Computed values

PdCoSb4 (P21/c) by PBEsol+DMFT => Sommerfeld constant 9.072 mJ/(mol K²)
inverse spinel Zn2SnO4 (#74) by r2SCAN meta-GGA => lattice vibrational entropy at 50 K 8.4 J/(mol K), lattice vibrational entropy at 100 K 33.6 J/(mol K), lattice vibrational entropy at 200 K 91.0 J/(mol K), lattice vibrational entropy at 298 K 140.0 J/(mol K), lattice vibrational entropy at 600 K 247.1 J/(mol K), lattice vibrational entropy at 1000 K 332.5 J/(mol K)
Hf2Rh2In (#127) by r2SCAN meta-GGA => E_hull 27 meV/atom, cohesion energy 5.98 eV atom⁻¹, DOS at E_F 0.56 per eV per atom, γ_bare 6.55 mJ/(mol K²), ρ 12.27 g/cm3, formation energy E_f calculated with spin–orbit coupling (SOC) -0.786 eV atom⁻¹
CsFeSb (P4/nmm) by PBEsol+DMFT => Sommerfeld constant 22.434 mJ/(mol K²)
MnTa2O6 (P42/mnm) by r²SCAN+U => lattice vibrational entropy at 50 K 13.5 J/(mol K), lattice vibrational entropy at 100 K 46.8 J/(mol K), lattice vibrational entropy at 200 K 118.8 J/(mol K), lattice vibrational entropy at 298 K 180.9 J/(mol K), lattice vibrational entropy at 600 K 315.0 J/(mol K), lattice vibrational entropy at 1000 K 424.8 J/(mol K)
amorphous silicon-carbon (5 at.% Si and 95 at.% C, ρ = 3.450 g/cm³) by r²SCAN+rVV10 (remark: a learned potential made the glass; the glass is under strong stress) => vibrational entropy S_vib at room temperature 0.434 k_B per atom, zero point energy E_ZP 170 meV/atom
Ti2SiWC4 (#156) by PBEsol+DMFT => Sommerfeld constant 10.464 mJ/(mol K²)
Nb5VMo6 (#71) by r2SCAN meta-GGA => E_hull 19 meV/atom, cohesion energy 6.00 eV atom⁻¹, DOS at E_F 0.57 per eV per atom, γ_bare 16.2 mJ/(mol K²), ρ 9.27 g/cm3
Co4ZnGa3 (#123) by r2SCAN meta-GGA => E_hull 24 meV/atom, cohesion energy 3.74 eV atom⁻¹, DOS at E_F 0.31 per eV per atom, γ_bare 5.76 mJ/(mol K²), ρ 9.05 g/cm3
K2Pu3S6 (#12) by r²SCAN+rVV10 => E_hull 15 meV/atom, cohesion energy 4.78 eV atom⁻¹, DOS at E_F 0.47 per eV per atom, γ_bare 12.1 mJ/(mol K²), ρ 5.28 g/cm3, formation energy E_f calculated with spin–orbit coupling (SOC) -1.926 eV atom⁻¹
AgInTe2 (#122), temperature: 300 by self-consistent phonons (a learned potential corrected by r²SCAN+rVV10, on DFT's structure as the potential relaxed it when warm) => vibrational free energy at room temperature from SCPH with an r2SCAN-corrected potential -68.5 meV/atom, vibrational entropy at 300 K by SCPH in a potential corrected to r2SCAN 190.8 J/(mol K), dynamical stabilization temperature (SCPH, r2SCAN-corrected potential) 0.0 K, anharmonicity score at room temperature for classical nuclei from SCPH with an r²SCAN-corrected ML potential 0.30
Na2YOsO6 (#14) by r2SCAN meta-GGA => E_hull 18 meV/atom, cohesion energy 5.20 eV atom⁻¹, DOS at E_F 0.32 per eV per atom, γ_bare 7.6 mJ/(mol K²), ρ 5.58 g/cm3, formation energy E_f calculated with spin–orbit coupling (SOC) -2.064 eV atom⁻¹
Sc3Ir (#62) by r²SCAN, quasi-harmonic to first order, at constant pressure, with the electrons' part, if any => constant-pressure heat capacity C_p at room temperature computed with the r2SCAN functional 98.0 J/(mol K)
Ba7Al3N2 (#10) by r2SCAN meta-GGA => E_hull 260 meV/atom, cohesion energy 3.21 eV atom⁻¹, DOS at E_F 0.37 per eV per atom, γ_bare 10.3 mJ/(mol K²), ρ 4.33 g/cm3
Cu13MnSn3S16 (#218) by r2SCAN meta-GGA => E_hull 0.0 meV/atom, cohesion energy 3.80 eV atom⁻¹, DOS at E_F 0.39 per eV per atom, γ_bare 30.0 mJ/(mol K²), ρ 4.75 g/cm3, formation energy E_f calculated with spin–orbit coupling (SOC) -0.441 eV atom⁻¹
Pd2CuSi4 (#166) by r2SCAN meta-GGA => E_hull 169 meV/atom, cohesion energy 4.53 eV atom⁻¹, DOS at E_F 0.31 per eV per atom, γ_bare 5.11 mJ/(mol K²), ρ 6.08 g/cm3
ScAlRu2 (#225) by PET-OMAD-S (machine-learned potential) => directionally averaged linear coefficient of thermal expansion (CTE) at room temperature 8.407 ×10⁻⁶ K⁻¹, average Grüneisen parameter at room temperature 1.610, constant-pressure heat capacity (Cp) at room temperature 92.64 J/(mol K), entropy at 298.15 K 114.44 J/(mol K)
VMo2 (#164) by PBEsol+DMFT => Sommerfeld constant 4.440 mJ/(mol K²)
Ni2Pt5B4 (#12) by r2SCAN meta-GGA => E_hull 84 meV/atom, cohesion energy 5.88 eV atom⁻¹, DOS at E_F 0.32 per eV per atom, γ_bare 8.2 mJ/(mol K²), ρ 14.81 g/cm3, formation energy E_f calculated with spin–orbit coupling (SOC) -0.178 eV atom⁻¹
Mn4Co4GeSi3 (Pm) by r2SCAN meta-GGA => E_hull 19 meV/atom, cohesion energy 4.54 eV atom⁻¹, DOS at E_F 0.17 per eV per atom, γ_bare 4.9 mJ/(mol K²), ρ 6.92 g/cm3
BiCu3Se4 (#31) by r2SCAN meta-GGA => constant-volume heat capacity (Cv, 50 K) 84.0 J/(mol K), constant-volume heat capacity (Cv, 100 K) 147.2 J/(mol K), constant-volume heat capacity (Cv, 200 K) 183.2 J/(mol K), constant-volume heat capacity (Cv, 298 K) 192.0 J/(mol K), constant-volume heat capacity (Cv, 600 K) 197.6 J/(mol K), constant-volume heat capacity (Cv, 1000 K) 199.2 J/(mol K)
SiSn (Pnnm) by r2SCAN meta-GGA => frequency of the lowest Γ-point optical mode (negative values denote imaginary frequencies) 53.12 cm^-1, directionally averaged linear coefficient of thermal expansion (CTE) at room temperature 4.550 ×10⁻⁶ K⁻¹, average Grüneisen parameter at room temperature 0.637, constant-pressure heat capacity (Cp) at room temperature 44.56 J/(mol K), entropy at 298.15 K 60.84 J/(mol K)
fluorite-type BaF2, initial structure: fluorite by PET-OMAD-S (machine-learned potential) => frequency of the lowest Γ-point optical mode (negative values denote imaginary frequencies) 174.6 cm^-1, directionally averaged linear coefficient of thermal expansion (CTE) at room temperature 20.75 ×10⁻⁶ K⁻¹, average Grüneisen parameter at room temperature 1.915, constant-pressure heat capacity (Cp) at room temperature 72.57 J/(mol K), entropy at 298.15 K 98.94 J/(mol K) [measured: Grüneisen parameter = 1.8 (298 K), heat capacity = 71.19 J/(mol K) (298.15 K, evaluated compilation), standard entropy = 96.4 J/(mol K) (298 K)]
Rh3VS4 (#215) by r2SCAN meta-GGA => E_hull 148 meV/atom, cohesion energy 4.73 eV atom⁻¹, DOS at E_F 0.33 per eV per atom, γ_bare 6.24 mJ/(mol K²), ρ 4.97 g/cm3
YCrOTe2 (#12) by r2SCAN meta-GGA => lattice vibrational entropy at 50 K 20.0 J/(mol K), lattice vibrational entropy at 100 K 60.5 J/(mol K), lattice vibrational entropy at 200 K 123.5 J/(mol K), lattice vibrational entropy at 298 K 167.0 J/(mol K), lattice vibrational entropy at 600 K 250.5 J/(mol K), lattice vibrational entropy at 1000 K 313.0 J/(mol K)
Heusler Pd2HfAl (#225) by r2SCAN meta-GGA => lattice vibrational entropy at 50 K 28.0 J/(mol K), lattice vibrational entropy at 100 K 68.0 J/(mol K), lattice vibrational entropy at 200 K 125.6 J/(mol K), lattice vibrational entropy at 298 K 162.8 J/(mol K), lattice vibrational entropy at 600 K 231.2 J/(mol K), lattice vibrational entropy at 1000 K 281.6 J/(mol K)
CeCu4Al8 (#139) by r2SCAN meta-GGA => E_hull 0.0 meV/atom, cohesion energy 4.05 eV atom⁻¹, DOS at E_F 0.29 per eV per atom, γ_bare 9.0 mJ/(mol K²), ρ 5.10 g/cm3
Sc2CoZnC (#123) by r2SCAN meta-GGA => E_hull 51 meV/atom, cohesion energy 4.81 eV atom⁻¹, DOS at E_F 0.47 per eV per atom, γ_bare 5.55 mJ/(mol K²), ρ 4.99 g/cm3
Ra2ScReO6 (#225) by r2SCAN meta-GGA => E_hull 0.0 meV/atom, cohesion energy 6.00 eV atom⁻¹, DOS at E_F 0.41 per eV per atom, γ_bare 9.7 mJ/(mol K²), ρ 9.17 g/cm3, formation energy E_f calculated with spin–orbit coupling (SOC) -2.842 eV atom⁻¹
CaLa5S6 (C2/m) by r²SCAN+rVV10 => E_hull 26 meV/atom, cohesion energy 5.93 eV atom⁻¹, DOS at E_F 0.44 per eV per atom, γ_bare 12.4 mJ/(mol K²), ρ 5.16 g/cm3
PrCu16Zn7AlGe7S32 (Cm) by r²SCAN, harmonic, at constant volume => isochoric heat capacity at 298 K from r2SCAN harmonic lattice dynamics 1440 J/(mol K)
Fe3Ni3P2 (#5) by r2SCAN meta-GGA => E_hull 4 meV/atom, cohesion energy 4.71 eV atom⁻¹, DOS at E_F 0.44 per eV per atom, γ_bare 8.24 mJ/(mol K²), ρ 7.57 g/cm3